Computed values

Compound, Symmetry, System, experimental value, Functional, Remark, Result
orthorhombic CaCuF₇Na₂, Cmmm, -, -, r2SCAN, -, net magnetization 0.00 Bohr magnetons per atom
plattnerite (O₂Pb), -, under an applied pressure of 3 GPa, O2Pb (P42/mnm) at ambient pressure: volume = 13.88 Å³/atom (diffraction), LAK, -, volume per atom 14.3 Å³/atom
BaMoO4, P-6, -, "BaMoO4 (scheelite, tetragonal, I41/a): formation enthalpy = -1548 kJ/mol, or -2.674 eV/atom (powder, 298.15 K, solution calorimetry)", r2SCAN, -, formation enthalpy -2.60 eV per atom
tetragonal B₂Mg₂Pd₅Zn, P4/mbm, -, -, "a learned potential, quasi-harmonic to first order, on a structure that the potential relaxed and DFT didn't", -, "mean linear thermal expansivity at 300 K calculated with a machine-learned force field (MLFF) 13.1 ppm/K; mean linear thermal expansion coefficient from 300 to 1000 K predicted by a machine-learning potential 14.0 ppm/K; average Grüneisen parameter at 300 K from a machine-learning potential 2.10; α_V K_T (300 K, ML potential) 5.88 MPa/K; lattice thermal expansion coefficient (1/a)(da/dT) at 300 K with an ML potential 17.2 ppm/K; α_b (300 K, MLIP) 17.2 ppm/K"
tetragonal BCa₃N₃, P4/mmm, -, -, r2SCAN, without LO-TO splitting, maximum zone-center phonon frequency (no LO-TO splitting) 1724 cm-1
AlB2-type B₂Lu, -, -, -, r2SCAN, -, ρ(300 K) for 8 nm × 8 nm wire from r2SCAN 22.0 μΩ-cm
rhombohedral Pb₂SeTe, R3̄m, +2% equibiaxial strain in (0001), -, PBEsol, -, lowest q = 0 optical phonon frequency ν_opt (minus sign if imaginary) 29.91 cm-1
tetragonal As₂SiSr, I4̄2d, -, -, r2SCANh, -, calculated band gap E_g 1.61 eV
delafossite CuO₂Sc, R3̄m, -, -, PBEsol, -, lowest q = 0 optical phonon frequency ν_opt (minus sign if imaginary) 133.8 cm-1; direction-averaged lattice contribution to the thermal conductivity at 300 K 14.16 W/m-K; in-plane (⊥ c) lattice thermal conductivity at 300 K 13.69 W/m-K; κ_L along the c axis at 300 K 15.10 W/m-K; average κ_L at 300 K (isotopically pure) 14.32 W/m-K
CaRhH3, P63/mmc, -, -, r2SCAN, -, ρ 4.80 g/cm³; formation energy with respect to competing phases 55 meV per atom; cohesive energy per atom 3.50 eV per atom; density of states at the Fermi level 0.12 per eV per atom
hexagonal CoO, P6₃/mmc, -, -, r2SCAN+U, -, volume magnetization μ_0M 0.00 T
orthorhombic O₅V₂, P2₁2₁2₁, -, "O5V2 (Pmmn): cohesive energy = 5.6292 eV per atom (0 K); O5V2 (shcherbinaite, Pmmn): density = 3.36 g/cm³ (synthetic)", r2SCAN, -, ρ 3.23 g/cm³; cohesive energy per atom 5.81 eV per atom
rhombohedral Mg₂RbS₄Y, R3̄m, -, -, r2SCAN+rVV10, -, volume per atom 24.9 Å³/atom
elpasolite Cs2LiYCl6, Fm-3m, -, -, r2SCAN+rVV10, -, highest Γ-point phonon frequency without LO–TO splitting 290 cm-1; wavenumber of the most intense Raman band in the 120–400 cm⁻¹ region 141 cm-1; dS/dΩ of the strongest Raman line within 120–400 cm⁻¹ 93.0 10⁻⁹ per cm and steradian; total Raman scattering efficiency in the 120–400 cm⁻¹ range (excluding LO modes) 135.7 10⁻⁹ per cm and steradian; area of the most intense Raman band in the 120–400 cm⁻¹ range as a percentage of the full-spectrum area 67 %
cubic CuLi₂Sn, F4̄3m, -, -, r2SCAN, -, formation enthalpy -0.33 eV per atom
cubic O₄ScV, P4̄3m, -, -, r2SCAN, -, "ε_∞ 4.46; minimum optical vibrational frequency 194 cm-1; maximum phonon frequency ω_max at Γ (with NAC) 997 cm-1; wavenumber span over which the real part of the dielectric function ε_1 is negative, within 770 to 1250 cm⁻¹ 227 cm-1"
rhombohedral Ca₃Ni₇Si₂, R3̄m, -, -, r2SCAN, -, volume per atom 14.6 Å³/atom
trigonal Be₂MgP₂, P3̄m1, -, -, r2SCAN, -, ρ 2.43 g/cm³; formation energy with respect to competing phases -81 meV per atom; cohesive energy per atom 3.79 eV per atom
orthorhombic BaCuNaO₃, Cmcm, -, -, "an independent-particle absorption spectrum (r2SCAN+rVV10, shifted to HSE06's gap)", -, birefringence at a wavelength of 589 nm 0.970; refractive index at 589 nm 2.26; calculated absorption onset relative to the band gap 0.06 eV
tetragonal C₂NbSi, P4̄m2, -, -, SevenNet-0 (machine-learned potential), -, single-crystal elastic constant C44 55.16 GPa; Hill-averaged Poisson ratio 0.360; polycrystalline longitudinal sound velocity 6.846 km/s; v_t (polycrystal) 3.204 km/s; elastic-constant Debye temperature T_D 464.2 K
rock salt NTi, Fm3̄m, -, "band gap = 0 eV (rock-salt (B1), a metal, no gap)", PBEsol+SOC, -, calculated band gap E_g 0.00 eV
trigonal F₆Mg₂Sn, P3̄1m, -, -, HSE06, -, calculated direct band gap 5.73 eV; ρ 3.77 g/cm³; formation energy with respect to competing phases 50 meV per atom
Na3Mn2S4, C2/c, -, -, r2SCAN, -, maximum on-site magnetic moment 3.78 μ_B; volume magnetization μ_0M 0.00 T; absolute value of the spin polarization at E_F 0.0 %; magnetic energy difference ΔE = E_other − E_FM (lowest-energy other order) -110 meV per magnetic atom
B4N3P, P3m1, -, -, PBE+D3(BJ), doubtful: the cell may not be fully relaxed, formation enthalpy -0.69 eV per atom
In2Al3P5, Cm, "neutral Al-on-In antisite (site 1 of 2), 30-atom cell", -, HSE06@PBE, -, calculated largest energy gap near the Fermi level 2.017 eV; calculated electronic gap between occupied and empty levels 2.017 eV
triclinic B₂S₃, P1, -, "B2S3 (phase not stated): density = 1.93 g/cm³, cohesive energy = 4.4 eV per atom (heats of formation)", r2SCAN, -, ρ 1.77 g/cm³; formation energy with respect to competing phases 25 meV per atom; cohesive energy per atom 4.72 eV per atom
orthorhombic FeLiMnO₄, Imma, -, -, r2SCAN+rVV10, -, ρ 4.55 g/cm³; formation energy with respect to competing phases 46 meV per atom; cohesive energy per atom 5.07 eV per atom
monoclinic Na₂S₃Ti, C2/m, -, -, r2SCAN, -, high-frequency dielectric constant ε_∞ (r2SCAN) 7.42
triclinic AsClHfO₄, P1̄, -, -, HSE06, -, calculated direct band gap 6.06 eV
β-Sn, I4₁/amd, -0.8% equibiaxial strain in (001), -, PET-OMAD-S (machine-learned potential), -, lowest q = 0 optical phonon frequency ν_opt (minus sign if imaginary) 43.03 cm-1
Cs8Co5O14, P321, -, -, r2SCAN+U, -, ρ 3.66 g/cm³; formation energy with respect to competing phases 151 meV per atom
triclinic AgAs₂NaS₄, P1, -, -, HSE06, -, calculated direct band gap 2.40 eV